DFT results

| Crystal | Symmetry | Case | Theory | Magnetic moment per atom [μ_B/atom] | observed |
|---|---|---|---|---|---|
| Cr4Mn2Zn3C3 | C2/c, no. 15 | - | r2SCAN | 0.5 | - |
| chalcopyrite AgGaTe2 | - | - | HSE06 | 0.0 | - |
| GdPt | Pnma, no. 62 | - | r2SCAN | 3.6 | saturation moment per atom = 3.35 μB (polycrystal, 4.2 K, spontaneous magnetization) |
| K2VBr6 | C2/m, no. 12 | (001) slab, 17.8-Å-thick slab | PBEsol | 0.1 | - |
| KLaTe2 | R-3m, no. 166 | - | HSE06+D3 | 0.0 | - |
| CoPtCu10 | C2/m, no. 12 | 1.5 GPa | HSE06 | 0.2 | - |
| YbFe2Ge2 | I4/mmm, no. 139 | - | r2SCAN | 1.0 | - |
| Ni2(SO4)3 | C2/c, no. 15 | - | r2SCAN+U | 0.0 | - |